Calculated properties

crystal; space group; system; lab value; functional; remark; result
Ga12 Ho4 Pd1; Im-3m, no. 229; -; -; r2SCAN; -; "unscreened free-carrier plasma energy ħω_p 3.66 eV; lowest plasmon energy 14.47 eV; plasmonic quality factor −ε1/ε2 at 633 nm 0.18; αs (opaque sample) 33 %; daylight transmittance of a 10 nm film 15 %; mean interband ε″ (800–2500 nm) 61"
As1 O1 Y2; R-3m, no. 166; -; -; r2SCAN; -; mean atomic volume 19 Å³ per atom
Y3Au2Ge4; C2/m; (010) surface, 6.6 Å film; -; LDA; doubtful: it includes the strain energy of another functional's geometry; E_surf 1.4 J/m^2
S1 Si1 Zr1; P4/nmm, no. 129; -; -; optB88-vdW; -; heat of formation -1.3 eV per atom
Mn1 O6 V2; P4_2/mnm, no. 136; -; Mn1 O6 V2 (C2/m): smallest direct gap 1.44 eV (powder, diffuse reflectance); r2SCANh; -; "computed Eg (direct) 1.12 eV; density ρ 4.91 g cm⁻³; energy above the lowest-energy combination of other phases 44 meV/atom"
Ga1 P1; -; substitutional cadmium impurity at the gallium site complexed with a substitutional zinc impurity at the gallium site; -; HSE06; -; "complex binding energy (Cd_Ga (q = -1) + Zn_Ga (q = -1) + 2 h⁺ → (Cd_Ga-Zn_Ga) (q = 0), isolated defects minus complex) 0.24 eV; complex binding energy (Cd_Ga (q = -1) + Zn_Ga (q = -1) + h⁺ → (Cd_Ga-Zn_Ga) (q = -1), isolated defects minus complex) 0.13 eV; complex binding energy (Cd_Ga (q = -1) + Zn_Ga (q = -1) → (Cd_Ga-Zn_Ga) (q = -2), isolated defects minus complex) -0.35 eV"
Mn1 Ni2 Pt1; P4/mmm, no. 123; -; -; r2SCAN; -; "Drude plasma frequency 5.81 eV; rms band velocity at the Fermi level 5.85 ×10⁵ m/s; interconnect figure of merit ρλ 9.70 ×10⁻¹⁶ Ω m²; plasma frequency along the direction where it is lowest 5.58 eV; largest intraband plasma frequency 5.92 eV; ρλ along the most favorable axis 9.38 ×10⁻¹⁶ Ω m²"
non-crystalline Sb29Se33S38 (at.%); -; -; -; r2SCAN+rVV10; "this method failed its lab check; its conductivities tend to be low"; 300 K thermal diffusivity 0.117 mm²/s
O1 S2 Y2; P4/nmm, no. 129; -; -; HSE06+D3(BJ); -; computed band-gap energy 0.5 eV
O5 Se2 Zn1; Pbcn, no. 60; -; -; r2SCAN; -; "orientation-averaged linear CTE (100 K) 5.7 ppm/K; orientation-averaged linear CTE (200 K) 9.0 ppm/K; orientation-averaged linear CTE (300 K) 10.5 ppm/K; orientation-averaged linear CTE (400 K) 11.3 ppm/K; orientation-averaged linear CTE (500 K) 11.7 ppm/K; orientation-averaged linear CTE (700 K) 12.1 ppm/K"
Au1 Ga3 Sc4; Pmm2, no. 25; -; -; r2SCAN; -; "volume scaling exponent of the magnetic moment -16.7; bulk modulus B 78.7 GPa"
Ni6 Pd1 V2; C2/m, no. 12; -; -; r2SCAN; -; "mean Bader charge on vanadium atoms 1.17 e; mean Bader charge on nickel atoms -0.28 e; mean Bader charge on palladium atoms -0.67 e"
Cu1 La1 Pt1 Si2; I-4m2, no. 119; -; -; r2SCAN; -; "interband ε2 at 3 eV 9.9; interband ε2 at 5 eV 9.1"
Cr1 Mo2 S2 Se4; Pc, no. 7; -; -; r2SCAN+rVV10; -; "shear modulus 32.7 GPa; tensile modulus 80.2 GPa; Poisson's ratio 0.23; density ρ 5.93 g cm⁻³; bulk modulus B 38.2 GPa; AU 4.0"
NiAu2AlO6; C2/c; -; -; r2SCAN+U; -; electron effective mass m* 3.40 mₑ
Cr2 O14 P4 Sr1; P-1, no. 2; -; -; r2SCAN+U; -; "depth of the opposite-spin VBM below the overall VBM 1.06 eV; energy separation between the spin-up and spin-down conduction band minima 1.07 eV"